First-principles data

Compound; Symmetry; Functional; Result; lab value
spinel CdIn2O4; Fd-3m; DFT (r2SCAN); "high-frequency dielectric constant 4.38; ionic contribution to the dielectric constant 5.95; optical index n 2.09; optical birefringence 0.000; sub-bandgap reflectance 0.125; electronic dipole polarizability 12.3 Å³ per formula unit"; -
9R-BaRuO3; R-3m; BLYP; "lattice constant a 5.888 angstrom; c 22.140 angstrom"; a = 5.75, c = 21.6 Å (9R, ceramic)
CdInPS; Pmn2_1; G0W0@r²SCAN (with r²SCAN's spin-orbit coupling added); "calculated G0W0+SOC direct band gap 1.58 eV; calculated ΔE_g (direct minus fundamental, SOC-corrected G0W0) 0.00 eV"; -
monoclinic GaTe; -; BEEF-vdW; volume per atom 34 Å^3/atom; volume = 29.94 Å³/atom (diffraction)